Calculated properties

Ba3BiP in Pnma, No. 62 | r²SCAN+rVV10 shifted to the HSE06 gap | a-axis refractive index at 589 nm 4.09 | refractive index n along [010] at λ = 589 nm 3.91 | RI at 589 nm (along c) 3.79
antifluorite Ca2Ge, germanium self-interstitial (Ge_i) | r²SCAN with HSE06 band edges (remark: further charges may be stable) | (+2/+1) double donor level above the valence band 0.61 eV | (+2/+1) double donor level below the conduction band 0.42 eV | (+1/0) donor level above the valence band 0.88 eV | donor ionization energy (+1/0) 0.15 eV
HP2-SiS2 in P21/c | r²SCAN | theoretical dE_g^dir/d ln V 2.72 eV | bulk modulus under hydrostatic loading 23.3 GPa
Al2BP3 in P3m1, No. 156, +2% uniaxial deformation along [0001] | DD-RSH-CAM | theoretical band gap 1.7 eV
LiIrGe in P4/nmm, No. 129 | r²SCAN | Im ε_inter at ħω = 0.5 eV 0.69 | Im ε_inter at ħω = 0.75 eV 2.1 | Im ε_inter at ħω = 1 eV 6.9 | Im ε_inter at ħω = 1.25 eV 9.7 | Im ε_inter at ħω = 1.5 eV 11 | Im ε_inter at ħω = 2 eV 16
rhombohedral LaOF in R-3m | r²SCAN | volume 16 Å3/atom; vs expt.: volume = 15.96 Å³/atom (diffraction)
YAgSnS3 in Pnma, No. 62, sulfur monovacancy (VS), 4c site (0.39, 0.25, 0.05) | DD-RSH-CAM (remark: further charges may be stable) | (+2/0) transition level above the valence band 1.34 eV | (+2/0) transition level below the conduction band 0.73 eV
B1 ZnSe | r²SCAN (remark: has imaginary modes; without LO-TO splitting) | maximum zone-center phonon frequency (no LO-TO splitting) 53 cm-1; vs expt.: ZnSe (zincblende, F-43m): highest zone-centre phonon = 207 cm⁻¹ (Raman scattering)
Be2CdS2Se in Cmc21 | LDA | theoretical band gap 2.5 eV
Cs2SnGe3O9 in P6_3/m, No. 176, T = 600 K | r²SCAN | frequency at 50% cumulative lattice thermal conductivity for 100 nm grains 47 cm-1 | frequency at 90% cumulative lattice thermal conductivity for 100 nm grains 274 cm-1
CsCrP2Se6S in C2 | r²SCAN+rVV10 | E above hull 4 meV/atom | cohesive energy 3.38 eV per atom | calculated density 4.10 g/cm³
cervantite (SbO2), T = 300 K | r²SCAN | 50% thermal conductivity accumulation frequency 55 cm-1 | 90% thermal conductivity accumulation frequency 185 cm-1
V5MnRu4 in P4/mmm, No. 123 | r²SCAN | shear modulus of elasticity 102 GPa | Young's modulus E 260 GPa | Poisson coefficient 0.28 | calculated density 8.87 g/cm³ | bulk modulus under hydrostatic loading 195 GPa | universal anisotropy factor A_U 0.00
vacancy-ordered double perovskite Cs2TiI6 | HSE | theoretical minimum vertical band gap 1.975 eV
InGe in F-43m, No. 216 | r²SCAN | volume 29 Å3/atom
BeCd5Te6 in R3, No. 146 | MACE-MPA-0+D3(BJ) (machine-learned potential) | G_VRH 13.51 GPa | polycrystalline Young's modulus (Hill) 36.57 GPa | elastic tensor component C11 59.92 GPa | elastic tensor component C12 35.29 GPa | elastic tensor component C13 27.10 GPa | elastic tensor component C33 74.96 GPa
Cu5As in Cmme, No. 67 | r²SCAN | average Bader charge of Cu 0.08 e | average Bader charge of As -0.41 e
CaLaO2(O2) in Cm | r²SCAN+rVV10 | compression modulus 73 GPa
Au2AgIn in I-4m2, No. 119 | SevenNet-0 (machine-learned potential) (remark: without LO-TO splitting) | maximum zone-center phonon frequency (no LO-TO splitting) 116 cm-1
normal spinel MgAl2O4, magnesium monovacancy (VMg), growth conditions giving the lowest defect formation energy | r²SCAN with HSE06 band edges | defect formation energy ΔH_D,q (q = +4, E_F = E_V) 1.43 eV | defect formation energy ΔH_D,q (q = +2, E_F = E_V) 2.34 eV | defect formation energy ΔH_D,q (q = -1, E_F = E_V) 6.08 eV | defect formation energy ΔH_D,q (q = -2, E_F = E_V) 9.00 eV
LiLaO2 in P21/c | r²SCAN | calculated density 5.64 g/cm³ | decomposition energy (negative if stable) 10 meV/atom | cohesive energy 5.83 eV per atom
CsScTe2 in P63/mmc | r²SCAN+D3(BJ) | CBM effective mass 0.58 m_e
MnRhAsO in P4/nmm, No. 129 | r²SCAN+rVV10 | total magnetic moment per atom 0.0 Bohr magnetons per atom
V2Fe in P-3m1, No. 164, at 5 GPa | MACE-MPA-0 (machine-learned potential) (remark: without LO-TO splitting) | maximum zone-center phonon frequency (no LO-TO splitting) 295 cm-1
IrCo in Pnma, No. 62 | GGA-PBEsol | volume 12 Å3/atom
melt-quenched amorphous Ge14As8Se78 (at.%) | r²SCAN with HSE06's shift (remark: a learned potential made the glass) | index of refraction (n) for 1550 nm light 2.563
chalcopyrite CuGaS2 | SCAN | volume 19 Å3/atom; vs expt.: volume = 18.72 Å³/atom (diffraction)
VCrMn2 in P4/mmm, No. 123 | r²SCAN | Im ε_inter at ħω = 0.5 eV 22 | Im ε_inter at ħω = 0.75 eV 14 | Im ε_inter at ħω = 1 eV 11 | Im ε_inter at ħω = 1.25 eV 15 | Im ε_inter at ħω = 1.5 eV 18 | Im ε_inter at ħω = 2 eV 18
Sc2Bi in P4/nmm, No. 129 | r²SCAN | number of 3d electrons per scandium atom in filled states 1.9 | occupied Sc 3d band centre relative to E_F -1.47 eV | number of 6s electrons per bismuth atom in filled states 1.6 | occupied Bi 6s band centre relative to E_F -11.68 eV | number of 6p electrons per bismuth atom in filled states 4.0 | occupied Bi 6p band centre relative to E_F -3.32 eV
SrNiGe in P4/nmm | r²SCAN | volume 22 Å3/atom; vs expt.: SrNiGe (Pnma): volume = 22.71 Å³/atom (293 K, diffraction)
Pnma Sr2Si(100) on F-43m CdTe(110) | r²SCAN+rVV10 with HSE06 band edges | ΔE_v (film relative to the substrate) 0.98 eV | ΔE_c (film relative to the substrate) 0.48 eV
LiCoRhF6 in P4_2nm, No. 102 | HSE | max. abs. magnetic moment per Co atom (within atomic spheres) 2.65 Bohr magnetons